DFT results

* (100)-oriented ZnCa$_{2}$O$_{3}$ surface in Immm, 9.7 Å film: vdW-DF3-opt2 computed direct band gap 1.513 eV
* MoLiRbO$_{4}$ in P31c, +1% biaxial strain in the (0001) plane: HSE06 computed direct band gap 6.259 eV, elastic strain energy 0.281 meV atom⁻¹, ⟨σ$_{∥}$⟩ (tension positive) 0.433 GPa
* CuScBaTe$_{3}$ in P2$_{1}$/m: HISS+SOC computed direct band gap 0.944 eV
* Cd$_{5}$S$_{3}$SeTe in R3m: r2SCANh+SOC computed direct band gap 0.458 eV
* InAsO4 in I-4: MGGAC computed direct band gap 4.275 eV
* (001)-oriented CsO$_{3}$ surface in P2$_{1}$/c, 3.9 Å film: PBEsol (remark: doubtful: the cells may differ in a second way, such as a distortion that only some of them made, so their differences needn't come from the stated change) computed direct band gap 0.261 eV
* MgSe in R3m: HSE06 computed direct band gap 3.633 eV; vs expt.: MgSe (zinc blende, F-43m): band gap 4.05 eV (300 K)
* (100)-oriented Al$_{5}$NP$_{3}$As surface in Imm2, 5.6 Å film: rMS-RPBEl (remark: doubtful: the gap is so narrow that the bands may be crossed or inverted) computed direct band gap 0.488 eV
* SnGa$_{2}$I$_{6}$ in R3, atomically thin sheet, 1 layer: HSE06+D3 computed direct band gap 3.151 eV, orientationally averaged effective hole mass (harmonic average) 2.094 m_e
* V$_{2}$Zn$_{3}$O$_{8}$ in P-1: vdW-DF-cx computed direct band gap 2.759 eV; vs expt.: V2Zn3O8 (Cmce): band gap 2.96 eV (powder, UV-vis absorption edge with integrating sphere)
* rhombohedral perovskite NbKO$_{3}$: MS0 computed direct band gap 4.025 eV
* TiLi$_{2}$F$_{6}$ in P4$_{2}$/mnm: PBEsol computed direct band gap 4.551 eV
* SrC$_{2}$-I, +1.2% biaxial strain in the (110) plane: HSE06 computed direct band gap 3.797 eV, elastic strain energy 2.341 meV atom⁻¹, ⟨σ$_{∥}$⟩ (tension positive) 1.638 GPa
* Ga$_{2}$TeS$_{4}$ in C2/m: HSE06+D3 computed direct band gap 2.401 eV
* AlIn$_{2}$ScN$_{4}$ in Cmmm: TASK computed direct band gap 1.948 eV
* BaTiO3 in P21/m: GLLB-SC computed direct band gap 6.340 eV; vs expt.: BaTiO3 (tetragonal, P4mm): smallest direct gap 3.13 eV (single crystal, 298 K, from k^2 extrapolation, optical absorption edge)
* Zn$_{2}$MgTe$_{3}$ in C222$_{1}$: HISS computed direct band gap 2.808 eV
* Cs$_{3}$SF in Pm-3m: DSH computed direct band gap 3.930 eV
* CdLi$_{2}$GeS$_{3}$Te in Cm: GW (G₀W₀@HSE06) computed direct band gap 3.171 eV
* R-Nb$_{2}$O$_{5}$ in C2/m, +0.75% biaxial strain in the (100) plane: DD-r2SCANH computed direct band gap 5.402 eV; vs expt.: unstrained Nb2O5 (orthorhombic, Pbam): band gap 3.5 eV
* MgCdS2 in Amm2: DSH computed direct band gap 3.600 eV
* TeOI$_{2}$ in Pmmn: evGW0@r2SCAN computed direct band gap 2.395 eV
* Mg$_{3}$Cd$_{3}$S$_{5}$Te in P3m1: HSE06 computed direct band gap 1.048 eV
* SrNbSbO6 in Cm, on the lattice of BaNbSbO6: PBEsol computed direct band gap 2.884 eV